Computed values

With r2SCAN+rVV10, we obtain for a-Nb2O5-La2O3-TiO2-SiO2 (19.7 mol% TiO2, 16.4 mol% SiO2 and 13.9 mol% La2O3, balance Nb2O5) (remark: a learned potential made the glass; this method failed its lab check; its conductivities tend to be low) an Allen-Feldman thermal conductivity at 600 K of 0.894 W m-1 K-1.
Calculations on the (10-10) surface of CaGe2 (space group P63mc) with r2SCAN yield a surface energy of 0.77 J m-2.
With r2SCAN + spin-orbit coupling, we obtain for rhombohedral Co3NiAs3S5 (space group R3, #146) a magnetization due to electron spin of 0.13 T.
With HSE06, we obtain for a missing Be atom in tetragonal BeZnGe2N4 (space group I-4, #82) (remark: further charges may be stable) a transition level (2+/0) below E_c of 3.18 eV, an acceptor level (0/-) above E_v of 0.91 eV and an acceptor level (0/-) below E_c of 2.91 eV.
Calculations on In on the Cd site in orthorhombic ordered CdSe0.75S0.25 (space group Pmn2_1, #31) (Wyckoff site 2a, x = 0, y = 0.83, z = 0.48) with HSE06 yield a donor level (+/0) above E_v of 1.70 eV and a donor level (+/0) below E_c of 0.02 eV.
Calculations on orthorhombic ordered Mg0.25Zn0.75Ag (space group Pmm2, #25) with r2SCAN yield a Re ε_r at 633 nm wavelength of -14 and an imaginary part of the dielectric constant at a wavelength of 633 nm of 13.
Calculations on triclinic C16H14O4S2 (space group P-1, #2) with r2SCAN+rVV10 yield a formation energy relative to the convex hull of 192 meV atom⁻¹, an atomization energy per atom of 5.04 eV atom⁻¹ and a mass per unit volume of 1.53 g/cc.
With r2SCAN, we obtain for monoclinic Zn2PtLa2 (space group C2/m, #12) a DOS(E_F) of 0.84 per eV per atom.
With HSE06 + spin-orbit coupling, we obtain for tetragonal Mg4BaGe3 (space group P4/mmm, #123) an undoped Seebeck coefficient at room temperature of 36 uV/K, an undoped Seebeck coefficient at 600 K of 37 uV/K and an undoped Seebeck coefficient at 900 K of 31 uV/K.
With r2SCAN, we obtain for monoclinic GaCu2Ni2 (space group C2/m, #12) an interband contribution to ε_2 at 3 eV of 9.9 and an interband contribution to ε_2 at 5 eV of 8.3.
With PET-MAD-S 1.6 (machine-learned potential), we obtain for rock-salt aluminum nitride (ε_[110] = -1%, uniaxial) a mean atomic volume of 8.2 Å³/atom. When unstrained AlN (P63mc) is measured, the volume is 10.43 Å³/atom (diffraction).
With r2SCAN, we obtain for trigonal Ga2CrMo3C2 (space group P3m1, #156) a 4p-projected electron count per Ga site in the occupied bands of 2.1, an occupied Ga 4p band center relative to the Fermi level of -3.56 eV, a 2p-projected electron count per C site in the occupied bands of 3.1 and an occupied C 2p band center relative to the Fermi level of -5.34 eV.
With r2SCAN+rVV10, we obtain for the Sr2PbO4-type cadmium orthostannate(111) surface a surface energy of 1.32 J m-2.
Calculations on rhombohedral Ag3BO3 (silver orthoborate) (space group R-3c, #167) with r2SCAN yield a calculated lowest direct bandgap of 1.34 eV.
Calculations on the orthorhombic Pd2CaAs(211) surface (space group Pnma, #62) with r2SCAN yield a WF of 3.83 eV.
Calculations on the 99Ru Mössbauer spectrum of Sc5RuZn4 (space group P4/mmm) with r2SCAN yield a δ_IS (Ru, rel. to Ru metal) of -0.05 mm/s, a ruthenium nuclear quadrupole coupling e²Qq of 0.40 mm/s, a main component V_zz of the EFG tensor at Ru of 5.18 ×10²¹ V/m² and an asymmetry parameter of the electric field gradient at Ru of 0.00.
Calculations on cubic ThSb (thorium monoantimonide) (space group Fm-3m, #225) with r2SCAN+rVV10 yield a modulus of rigidity (G) of 34.8 GPa, an E of 92.1 GPa, a negative ratio of transverse to axial strain of 0.32, a mass per unit volume of 9.18 g/cc, a K of 86.9 GPa and an elastic anisotropy index Aᵁ of 6.2. Experiment gives it a bulk modulus of 84 GPa (high-pressure X-ray diffraction).
Calculations on orthorhombic VNi3Te2S2 (space group Cmm2, #35) with r2SCAN yield a calculated bandgap of 0.00 eV.
With r2SCAN shifted to the HSE06 gap, we obtain for triclinic PtCsH2F8 (space group P-1, #2) a RI at 589 nm (vibration direction 27° from a) of 1.51, a refractive index at 589 nm for light polarized at 57° to b of 1.70 and a RI at 589 nm (11° from the c axis) of 1.72.
Calculations on ZrTeFI (space group R3m) (R3m order with 40% unlike pairs) with HSE06+D3 yield a calculated bandgap of 1.41 eV.
Calculations on rhombohedral ordered GeS0.2Se0.4Te0.4 (space group R3m, #160) with r2SCAN (remark: without LO-TO splitting) yield a highest phonon wavenumber at q = 0 (without LO–TO splitting) of 243 cm-1.
Calculations on orthorhombic Au2RhNb2 (space group Immm, #71) with r2SCAN yield a compression modulus of 202 GPa.
With r2SCAN+rVV10, we obtain for triclinic C2H10N2Nd2O16S4 (space group P-1, #2) a mean atoms-in-molecules (AIM) charge on N of -1.14 e, a mean atoms-in-molecules (AIM) charge on H of 0.34 e, a mean atoms-in-molecules (AIM) charge on Nd of 2.37 e, a mean atoms-in-molecules (AIM) charge on C of 0.31 e, a mean atoms-in-molecules (AIM) charge on S of 4.08 e and a mean atoms-in-molecules (AIM) charge on O of -1.43 e.
Calculations on tetragonal NbHf3C2N2 (space group P4/mmm, #123) with PBEsol yield a formation energy from the elements of -1.36 eV atom⁻¹.